First-principles data

Calculations on a (100) slab of L12 ZrRh₃ (outermost layer ZrRh, subsurface 2 Rh) with DFT-r2SCAN yield an electron work function of 4.5 eV. With SevenNet-l3i5 (machine-learned potential), we obtain for tetragonal NiAu₄Cu (No. 123) a lowest q = 0 optical phonon frequency ν_opt (minus sign if imaginary) of 28.12 cm^-1. With DFT-r2SCAN, we obtain for orthorhombic CaMgPd (No. 62) a ΔHf of -0.6 eV atom⁻¹. With r²SCAN with HSE06 band edges, we obtain for an Al substitutional on Si in orthorhombic Si₂(CN₂)N₂ (No. 41) (in equilibrium with the host's decomposition products) (remark: further charges may be stable) a charge-state 0 formation energy (EF at the VB maximum) of 1.40 eV and a charge-state -1 formation energy (EF at the VB maximum) of 2.75 eV. With DFT-HSE06, we obtain for triclinic C₁₁H₁₇Br₂N₃Zn (No. 2) a theoretical band gap of 3.5 eV. Calculations on a (101̄4) slab of hexagonal Th₂NiP₂ (No. 194) (spin-unpolarized) with DFT-r2SCAN yield an electron work function of 3.1 eV. Calculations on monoclinic TlIBr₄ (No. 15) with r²SCAN+rVV10 yield an average Bader volume of Tl of 19.8 Å^3, an average Bader volume of I of 44.1 Å^3 and an average Bader volume of Br of 37.1 Å^3. With r²SCAN+rVV10, we obtain for the YZn (110)/cubic C (110) interface, lattice match 4 a minimum distance across the interface d_min of 2.06 Å. Calculations on monoclinic CaPb₂TeO₆ (No. 14) with r²SCAN shifted to the HSE06 gap with spin–orbit coupling yield a direct optical absorption onset E_onset at 1 μm⁻¹ of 4.03 eV, a theoretical absorption onset relative to the band gap of 0.00 eV, a direct optical absorption onset E_onset at 10 μm⁻¹ of 4.22 eV, an optical absorption coefficient for vertical transitions at a wavelength of 589 nm of 0.00 per μm and an ideal solar cell efficiency η (thickness L = 0.5 μm, direct absorption) of 0.0 %. With r²SCAN+D3(BJ), we obtain for triclinic C₃H₆N₈O₆ (No. 2) an atomic volume of 10 Å^3/atom. Measurements on C3H6N8O6 (P-1) find a volume of 10.13 Å³/atom (298 K, diffraction). With DFT-r2SCAN, we obtain for hexagonal SrIr₄Ga₆ (No. 187) a shortest Ir–Ga distance of 2.55 Å and a shortest Sr–Ga distance of 3.16 Å. Calculations on La on Hg's site in HgCd2S3 (Cmc21) with DFT-HSE06 yield an ε(+1/0) − Ev of 1.60 eV and an Ec − ε(+1/0) of 0.01 eV. With TPSS, we obtain for monoclinic Y₄PSe₂O (No. 10) an atomic volume of 21 Å^3/atom. With r²SCAN with spin–orbit coupling, we obtain for holes in Tl2PbMo2O8 (R-3m) a maximum S²σ/τ at 300 K of 26 ×10¹⁰ W/(m K² s), a maximum S²σ/τ at 600 K of 33 ×10¹⁰ W/(m K² s) and a maximum S²σ/τ at 900 K of 37 ×10¹⁰ W/(m K² s). Calculations on orthorhombic KAg₂Hg₂F₇ (No. 44) with DFT-r2SCAN yield a m*h,a of 11 m_0. With EAM (force field), we obtain for a (001) slab of triclinic Ti₅Mo (No. 2) (13.2 Å thick film) a surface formation energy of 1.3 J m-2. With DFT-r2SCAN, we obtain for tetragonal Y₂HfIr₄Si₃ (No. 115) an atomic volume of 18 Å^3/atom. Calculations on the BiCuS₂ (001)/AlSb (100) interface with r²SCAN+rVV10 with HSE06 band edges yield a valence-band offset (BiCuS₂ minus AlSb) of -0.79 eV and a conduction-band offset (BiCuS₂ minus AlSb) of -1.14 eV. With DFT-r2SCAN, we obtain for tetragonal Tm₅Os₄Ge₁₀ (No. 127) a shortest Os–Ge distance of 2.43 Å, a smallest germanium–germanium separation d_min of 2.48 Å and a shortest Tm–Ge distance of 2.86 Å. Calculations on tetragonal Li₂O (dilithium oxide) (No. 136) (-3.6% biaxial strain parallel to (110), zero out-of-plane strain) with DFT-r2SCAN yield an εs of 7. When unstrained Li2O (Fm-3m) is measured, the static permittivity is 6 (at 7-15 GHz, before irradiation, microwave cavity perturbation). With B1WC, we obtain for orthorhombic BaP (No. 71) a theoretical band gap of 1.1 eV. With DFT-r2SCAN, we obtain for YFeGa (C2/m) a magnetic moment at the Y site of -0.14 μ_B, a magnetic moment at the Fe site of 2.27 μ_B and a magnetic moment at the Ga site of -0.04 μ_B. With DFT-r2SCAN, we obtain for orthorhombic HoVB₄ (No. 55) a reflectivity at 450 nm of 45 %, a reflectivity at 550 nm of 46 %, a reflectivity at 633 nm of 47 % and a reflectivity at 650 nm of 48 %. With DFT-r2SCAN, we obtain for monoclinic Hf₂GaSi (No. 11) a single-crystal elastic constant C11 of 300 GPa, a single-crystal elastic constant C12 of 69.8 GPa, a single-crystal elastic constant C13 of 87.6 GPa, a single-crystal elastic constant C22 of 262 GPa, a single-crystal elastic constant C23 of 106 GPa and a single-crystal elastic constant C33 of 223 GPa. Calculations on trigonal NbSe₂ (niobium(IV) selenide) (No. 164) with r²SCAN+rVV10 yield a single-layer thickness (outermost atoms, center to center) of 3.29 Å, a layer strain upon isolation from the bulk of 0.2 %, an interlayer distance in the bulk crystal of 6.28 Å and a shortest interlayer contact of 3.60 Å. With DFT-r2SCAN, we obtain for Mn4GaSiC2 (P-6m2) a real permittivity ε′ at 633 nm of 8.8 and an absorptive part ε2 of the complex permittivity for 633 nm light of 30. Calculations on tetragonal Hf₂Ta₂Ru (No. 139) with DFT-r2SCAN yield a ΔHf of -0.3 eV atom⁻¹. Calculations on orthorhombic GdPtGe (No. 62) with DFT-r2SCAN (remark: metallic, and in good metals electrons carry most of the heat) yield a bulk/shear modulus ratio of 2.20, a longitudinal sound velocity of 4.12 km s⁻¹, a shear wave velocity of 2.19 km s⁻¹, a Debye-averaged speed of sound of 2.45 km s⁻¹, a ΘD of 269 K and a minimum lattice thermal conductivity of 0.65 W/m·K. With DFT-PBEsol, we obtain for cubic Co₃Ni (No. 221) (under 6 GPa) a net magnetic moment μ of 1.4 Bohr magnetons per atom. With r²SCAN+U, we obtain for rhombohedral CsCr(CO₃)₂ (No. 148) (at a temperature of 600 K) a single-grain lattice thermal conductivity κl (a axis, 100 nm grain) of 2.0 W/m·K, a κL along b in a single 100 nm grain of 2.0 W/m·K and a c-axis lattice thermal conductivity of a single 100 nm grain of 0.63 W/m·K. Calculations on rhombohedral Li₂HgMnBr₆ (No. 146) with r²SCAN+U+rVV10 yield an average electron effective mass of 0.52 m_0. With DFT-r2SCAN, we obtain for orthorhombic Nb₆Mo₅Mn (No. 71) a plasma energy ħω_p of 4.59 eV, an rms electron group velocity at EF of 4.67 ×10⁵ m/s, a product of resistivity and mean free path of 12.1 ×10⁻¹⁶ Ω m², a ħω_p,min of 3.41 eV, a highest plasma frequency ωp in any direction of 5.74 eV and a figure of merit ρλ along the optimal transport axis of 8.28 ×10⁻¹⁶ Ω m².